Calculated properties

Crystal & Symmetry & Case & Functional & Remark & Cell volume per atom [A^3/atom] & observed \\
\hline
BaAu$_3$As$_3$ & Pm$\bar{3}$n & - & r²SCAN+rVV10 & - & 25.4 & - \\
Fe$_2$Ga$_2$Ge & P$\bar{3}$m1 & - & r²SCAN+rVV10 & not the ground state & 14.6 & - \\
D022 NbAl$_3$ & - & - & DFT-r2SCAN & - & 15.7 & - \\
Ga$_6$NP$_4$As & P3m1 & - & PET-MAD-S 1.6 (machine-learned potential) & - & 19.1 & - \\
Ta & Im$\bar{3}$m & +1.2% uniaxial strain along [111] & PET-OMat-S (machine-learned potential) & - & 18.3 & unstrained Ta (Im-3m): volume 18.06 Å³/atom (diffraction) \\
Li$_{19}$Cu$_2$Zn$_3$Si$_8$ & P$\bar{4}$ & - & DFT-r2SCAN & - & 13.5 & - \\
CaYHf8C3N7 & R3m & - & DFT-r2SCAN & - & 12.4 & - \\
TiOF & Pmn2$_1$ & - & DFT-r2SCAN & - & 11.6 & - \\